First-principles data

Calculations on MgHo2Se4 [Fd-3m] (for T = 600 K) with r2SCAN+rVV10 yield a median mean free path Λ of thermal energy carriers of 49 nm, a median group velocity of heat-carrying phonons of 1.8 km/s and a median phonon lifetime (heat-carrying modes) of 20 ps.
Calculations on Ti8C5 [R-3m] with r2SCAN meta-GGA yield a frequency-pressure slope of the highest phonon mode of 4.4 cm-1/GPa, a Grüneisen parameter of the highest-frequency mode of 1.13, a minimum mode Grüneisen parameter γ_min (ω ≥ 50 cm-1) of 0.59 and a bulk modulus (K) of 179 GPa.
With HSE06 hybrid DFT, we obtain for V_Se in Cd4Te3Se [R3m] (remark: further charges may be stable) a (0/2+) defect level above the top of the valence band of 0.87 eV and a (0/2+) defect level below the bottom of the conduction band of 0.32 eV.
With HSE06 + spin-orbit coupling, we obtain for electrons in GeOSe [P21/c] a highest power factor normalised by the relaxation time at room temperature of 4.9 ×10¹⁰ W/(m K² s), a highest power factor normalised by the relaxation time at 600 K of 15 ×10¹⁰ W/(m K² s) and a highest power factor normalised by the relaxation time at 900 K of 27 ×10¹⁰ W/(m K² s).
With r2SCAN+rVV10, we obtain for GdCI [C2/m] an E_form of -1.04 eV per atom.
With r2SCAN+rVV10, we obtain for MoZrAlS5 [R3m] a D_calc of 3.97 g/cm3, a ΔE vs. competing phases of 26 meV/atom, a cohesive energy of 5.22 eV per atom and a DOS at the Fermi level of 0.26 per eV per atom.
With r2SCAN+rVV10, we obtain for Th(111) (Fm-3m)/CaF2(111) (Fm-3m) a shortest interatomic distance across the interface of 2.53 angstrom.
With HSE06 hybrid DFT, we obtain for A15 AuV3 (ε_biax = -1.2% in the (001) plane) a frequency of the lowest Γ-point optical mode (negative values denote imaginary frequencies) of 97.39 cm^-1.
With EAM (force field), we obtain for PtAu2Cu4 [Cmmm] (remark: doubtful: it relaxed to a cell whose proportions differ from the given one's by over 8%) a mean atomic volume of 13.7 Å³/atom.
With HSE06 hybrid DFT, we obtain for AlAg2Pd2 [I4/mmm] (strained +1.5% in shear between [100] and [001]) a DOS near E_F (about ±0.2 eV) of 0.215 states/eV per atom, a strain energy E_s of 0.623 meV/atom and a shearing stress of 0.857 GPa.
With r2SCAN+rVV10, we obtain for C18H13BrN2O2 [Pc] an energy above the convex hull of 258 meV/atom, a cohesive energy of 5.24 eV per atom and a D_calc of 1.71 g/cm3.
With isotropic Eliashberg theory in r2SCAN, we obtain for V2Nb [Fd-3m] (spin-orbit: if heavy) a superconducting critical temperature T_c (isotropic Migdal–Eliashberg, r2SCAN, with any spin–orbit coupling correction) of 15.3 K.
With r2SCAN meta-GGA, we obtain for Pt4TiSr2Ge3 [P-4m2] an E_form of -0.87 eV per atom.
Calculations on SrCuBi2 [I4/mmm] with r2SCAN+rVV10 yield an ε_1 at 633 nm of -0.94 and an optical dielectric constant (imaginary part, 633 nm) of 3.5.
Calculations on SrPdAuSi2 [I-4m2] (-2.4% uniaxial strain along [110]) with HSE06 hybrid DFT yield a DOS near E_F (about ±0.2 eV) of 0.341 states/eV per atom.
With MACE-MPA-0 (machine-learned potential), we obtain for hexagonal Li3P (pressurized to 9 GPa) a mean atomic volume of 12.5 Å³/atom. Measurements on Li3P (P63/mmc) at ambient pressure find a volume of 14.63 Å³/atom (167 K, diffraction).
With r2SCAN+rVV10, we obtain for MoAl2Te4 [R-3] a mean atomic volume of 31.3 Å³/atom.
Calculations on a dilute Se solute in MnCu3 [Pm-3m] with r2SCAN meta-GGA (remark: it replaces Cu) yield a dissolution enthalpy under solute-saturated conditions of 1.72 eV and a solute misfit volume of 6.2 Å³ per solute atom.
With r2SCAN meta-GGA, we obtain for PuBrF2 [Cmcm] a μ_Pu of 4.51 Bohr magnetons.
With DFT (PBEsol), we obtain for TiTaNbC3 [P4mm] (on the lattice of VTaNbC3) a bulk resistivity at room temperature of 16.4 μΩ·cm.
With r2SCAN meta-GGA, we obtain for SnIn3Sc4 [Pmm2] an ε_1 at 633 nm of 2.4 and an optical dielectric constant (imaginary part, 633 nm) of 15.
With DFT (PBEsol), we obtain for Cl_Br in TiTlCs2Br6 [I4/mmm] (1 out of 18) a lattice parameter a of 7.989 angstrom, a lattice parameter c of 11.19 angstrom, a mean distance between the dopant and the closest atom of 2.360 angstrom and a change in average atomic volume of -0.678 %.
Calculations on V4SrO9 [P4/n] with HSE06 hybrid DFT yield a maximum on-site magnetic moment of 0.68 Bohr magnetons, a volume magnetization μ_0M of 0.00 T and an energy of the lowest non-ferromagnetic order relative to the ferromagnetic state of -7 meV per magnetic atom.
With HSE06 hybrid DFT, we obtain for Sn2Sb2Te2Se3 [P-3m1] a calculated E_g (direct) of 0.22 eV.